formula & method & unit cell volume [Å³] \\
\hline
CsCuHfS3 (Cmcm, 24 atoms per cell, single crystal, 173 K, single-crystal X-ray diffraction) & experiment & 559.7 \\
CaCo2Si2 (I4/mmm, Z = 2) & experiment & 152.4 \\
Ru7B3 (hexagonal Ru7B3, P63mc, Z = 2, X-ray diffraction) & experiment & 227.6 \\
Ca2Os2O7 (face-centred cubic, Fd-3m, 88 atoms per cell) & experiment & 1067 \\
Mo (bcc, Im-3m, 2 atoms per cell, extrapolated to zero carbon content) & experiment & 31.16 \\
NaMn6Al3H42S2O38 (R-3, hexagonal axes, Z = 3, diffraction) & experiment & 2592 \\
BaGaB4H3O10 (P-1, 38 atoms per cell, 293 K, diffraction) & experiment & 406.3 \\
Cu4Mo5O17 (P-1, Z = 2, diffraction) & experiment & 632 \\